Y5NbZn6 [Immm]; r2SCAN; mass density: 6.096 g/cm^3; mean distance to the closest neighbouring atom: 2.887 Å; lattice parameter a: 4.964 Å; lattice parameter b: 6.855 Å; c-axis length: 14.89 Å; mean bond length between the Nb site and its 8 nearest neighbours: 2.818 Å
luzonite-type Ga3AlAs4, arsenic-on-aluminum antisite, in the growth that favours it most; r2SCAN with HSE06 band edges; energy of formation for net charge +2 with the electron chemical potential at the VBM: 0.22 eV; energy of formation for net charge +1 with the electron chemical potential at the VBM: 0.73 eV; energy of formation for net charge 0 with the electron chemical potential at the VBM: 1.71 eV; energy of formation for net charge -1 with the electron chemical potential at the VBM: 3.55 eV; energy of formation for net charge -2 with the electron chemical potential at the VBM: 5.52 eV
BaCaV2O7 [Pnma], (100) surface, ending in O over Ba, from the bulk band edges; HSE06; surface electron affinity χ: 2.7 eV
Mg3HgS4 [P-43m], gold replacing magnesium; r2SCAN, against HSE06's band edges; donor transition level below the conduction band minimum: 2.18 eV; acceptor ionisation energy (EA − EV): 1.41 eV; ionization energy of the deepest defect level, measured from the nearer band edge: 1.41 eV; defect emission peak energy: 1.04 eV; classical capture barrier height in the configuration coordinate diagram: 0.52 eV
ZrNbNiP [P2_1/m]; r2SCAN; electric field gradient Vzz at P: 1.02 ×10²¹ V/m²; P quadrupolar asymmetry parameter ηQ: 0.01
GeO2N [P2/m]; r2SCAN+rVV10; B/G ratio: 1.79; compressional wave velocity: 4.31 km/s; vt: 2.44 km/s; Debye velocity: 2.71 km/s; Debye temperature: 345 K; κL,min: 0.93 W/(m·K)
AuPb2–SiGe (001) interface; r2SCAN; interfacial energy γ: 0.62 J/m²
iron distannide [P6_222]; r2SCAN; bulk modulus B: 76 GPa
Tl2ZnI4 [P21]; r2SCAN+rVV10; effective mass of electrons: 0.76 m_0
high-temperature hexagonal barium aluminate; r2SCAN; DOS effective mass md* of the conduction band: 0.47 m_0; effective density of states in the conduction band at room temperature: 8e+18 cm⁻³; energy separation to the next conduction band: 1.37 eV; effective mass (holes): 3.9 m_0; mh* (DOS): 12 m_0; valence band effective density of states Nv at room temperature: 1.1e+21 cm⁻³
RbYTe2 [P63/mmc], (10-10) surface, ending in Rb (out of RbTe2) over 2 Te (out of RbTe2) and 2 Y; r2SCAN+rVV10; perpendicular relaxation of the outermost rubidium atoms away from the slab's central plane: 0.04 Å
NaCu3TiSe4 [P-43m], temperature: 900, bands: hse06, carriers: electrons, doping: 19; r2SCAN's bands fitted to HSE06's (with spin-orbit coupling); SOC-included HSE06 gap of the input bands: 2.37 eV
CsRbMoSeS2 [C2/m]; r2SCAN+rVV10; ΔEf: -1.1 eV atom⁻¹
FrLuZnTe3 [Cmcm]; r2SCAN+rVV10; avg. Bader charge (Fr): 0.79 e; avg. Bader charge (Lu): 1.82 e; avg. Bader charge (Zn): 0.54 e; avg. Bader charge (Te): -1.05 e
KNaF2 [R-3m]; HSE06; theoretical VBM–CBM gap: 5.6 eV
AgCd2GaSe4 [I-42m], valence-band holes; HSE06+SOC; (S²σ/τ)_max at room temperature: 7.6 ×10¹⁰ W/(m K² s); (S²σ/τ)_max at T = 600 K: 24 ×10¹⁰ W/(m K² s); (S²σ/τ)_max at T = 900 K: 39 ×10¹⁰ W/(m K² s)
Ca2Rh3Ir2B4 [Fmmm], 193Ir Mössbauer spectrum; r2SCAN; Ir isomer shift relative to Ir metal: 1.01 mm/s
Mg6Se5S [C2/m], selenium-on-sulfur antisite; DD-RSH-CAM (remark: further charges may be stable); (+2/0) level relative to the valence band maximum: 0.03 eV; (+2/0) level's depth below the conduction band minimum: 3.20 eV
TiCoCuZn [F-43m]; r2SCAN; elastic stiffness constant C12: 127.2 GPa; elastic stiffness constant C44: 116.2 GPa; maximum spin magnetic moment on a single atom: 1.566 μ_B; Hill-averaged Poisson ratio: 0.298; longitudinal wave speed cL in a polycrystal: 5.625 km/s; shear sound speed (polycrystalline): 3.018 km/s
C15H9F5N2O3 [P-1]; r2SCAN+rVV10; hull distance: 400 meV per atom; crystal binding energy relative to isolated atoms: 5.08 eV atom⁻¹; mass density: 1.75 g/cm^3
Na2BiInSe4 [P2/m]; PBEsol; harmonic average of the effective mass of holes over crystal directions: 0.681 m_0; Hill-averaged shear modulus GH: 22.93 GPa; Young's modulus E in the Hill approximation: 57.55 GPa; Hill-averaged Poisson ratio: 0.255; longitudinal wave speed cL in a polycrystal: 3.510 km/s
Ba2AgZn3 [Cm]; r2SCAN (remark: metallic, and in good metals electrons carry most of the heat); B/G ratio: 3.36; compressional wave velocity: 2.73 km/s; vt: 1.26 km/s; Debye velocity: 1.42 km/s; Debye temperature: 142 K; κL,min: 0.33 W/(m·K)
BaWN3 [P2_1/c]; r2SCAN; negative of the reaction energy with solid Cu: 0.00 eV per Cu atom; first-stage gravimetric Cu uptake capacity: 0.0 %
PdAuSn6 [R-3]; HISS; theoretical VBM–CBM gap: 0.0 eV
SrMg2Pd [R3m]; v2-sregTM; density of states within about 0.2 eV of the Fermi energy: 0.602 states/eV per atom; mean Fermi velocity ⟨vF⟩: 5.835 10⁵ m/s
Ce2Zn17 [P63/mmc]; r2SCAN; volume per atom: 16 Å³ per atom [observed: Ce2Zn17 (R-3m): volume 16.68 Å³/atom (diffraction)]
FrKGaAgCl6 [F-43m]; PET-MAD-S 1.6 (machine-learned potential); ΔEf: -1.6 eV atom⁻¹
Y2ScRu3 [Cmmm]; r2SCAN; absorptive part ε2 of the interband dielectric function averaged from 800 to 2500 nm: 11
AuInGeSe2S2 [C2], +1.6% uniaxial strain along [100]; PBEsol; volume per atom: 24 Å³ per atom
MnFe2Rh3 [P4/mmm]; r2SCAN; plasma frequency: 4.80 eV; rms electron group velocity at EF: 7.82 ×10⁵ m/s; ρλ: 20.0 ×10⁻¹⁶ Ω m²; minimum unscreened plasma frequency: 4.61 eV; maximum Drude plasma frequency: 4.90 eV; resistivity–mean free path product along the best axis: 19.0 ×10⁻¹⁶ Ω m²
lithium hexafluoroantimonate [R-3]; r2SCAN; dNN(Sb–F): 1.89 Å; dNN(Li–F): 2.01 Å
Tl2SeBr2Cl4 [I4/m]; HSE06; theoretical VBM–CBM gap: 2.6 eV